Ag9In2Ga (space group P4/mmm) by r2SCAN meta-GGA -> enthalpy of formation -0.02 eV per atom
C₂₆H₃₂N₂O₈ (space group P1̄) by r²SCAN+rVV10 -> atomic volume 8.4 Å³ per atom
amorphous Ge₀.₀₇Sb₀.₃₅Se₀.₅₈ by r²SCAN+rVV10 (remark: a learned potential made the glass) -> volumetric mass density 5.04 g/cm3
TaCo₂Ru (space group P4/mmm) by r2SCAN meta-GGA -> atomic volume 13.1 Å³ per atom
MgB7 (space group Amm2) by r2SCAN meta-GGA -> elastic shear modulus 158 GPa, elastic modulus (E) 366 GPa
CdNiC₂O₆ (space group R3̄), -2% biaxial strain in the (0001) plane by HSE06 hybrid DFT -> minimum optical phonon frequency ω_min at the Γ point (imaginary modes negative) 135.2 1/cm
Fr2K2Br3Cl (space group Pm) by HSE06 hybrid DFT (remark: doubtful) -> directionally averaged hole effective mass (harmonic mean) 1.924 m0
D022 TaNi₃ (space group I4/mmm), +2.4% biaxial strain in the (100) plane by HSE06 hybrid DFT -> atomic volume 12.2 Å³ per atom; vs lab value: unstrained TaNi3 (I4/mmm): volume 12.26 Å³/atom (diffraction)